Simulation summary

hexagonal CeCuGe in P6₃/mmc, No. 194, +1.6% biaxial strain parallel to (0001), zero out-of-plane strain by DFT (PBEsol) → net magnetic moment μ 0.31 μB per atom [experimental value: unstrained CeCuGe (P63/mmc): saturation moment per atom 0.4 μB (powder, 4.2 K, magnetization to 35 T extrapolated to zero field)]
Si₂N₂O glass, Te on the Si site (TeSi) by hybrid DFT (HSE06) (remark: this method missed its lab check in oxides; a learned potential made the glass; often inside a band) → σ of the vertical level E − E_V over sites, q = 0 → -1 0.90 eV
hexagonal TiVIr₆ in P-6m2, No. 187, at 5 GPa by DFT (r2SCAN) → near-Fermi-level density of states (DOS, window half-width ≈ 0.2 eV) 0.517 states/eV per atom
hexagonal CsSc₁₂Ga₆Te₁₂ in P-62m, No. 189 by r2SCAN+rVV10 → Wulff-shape surface energy Σγ_hkl A_hkl/ΣA_hkl 0.41 J m-2, largest {hkl} Wulff area fraction 65 %, flatness of the Wulff polyhedron 3.57, Wulff shape elongation 1, sphericity of the Wulff shape 0.71, 5 nm particle formation energy -1.058 eV per atom
Ta3Se4S2 in P3m1 by r2SCAN+rVV10 → DOS at E_F 0.45 per eV per atom
monoclinic Na₂Ag(CO₃)₂ in P2₁/c, No. 14 by DFT (r2SCAN) → E(VB) − E(VB−1) in the spin channel of the valence-band maximum 0.09 eV
La8NSe4S3 in R-3m by r2SCAN+rVV10 → bare intraband plasma frequency ħω_p 2.47 eV, minimum unscreened ħω_p over polarizations 2.29 eV, lowest plasmon excitation energy 2.16 eV, width of the transparency window above the plasmon 0.00 eV, plasmonic figure of merit −ε′/ε″ at 633 nm 0.81, solar absorptivity of the opaque material 48 %
rhombohedral Tl₃Sc₃ZrTe₈ in R-3m, No. 166 by r2SCAN+rVV10 → formation energy relative to the convex hull 12 meV atom⁻¹, cohesive energy of the solid 4.11 eV per atom, ρ 6.34 g/cm^3, SOC-corrected formation energy -1.030 eV per atom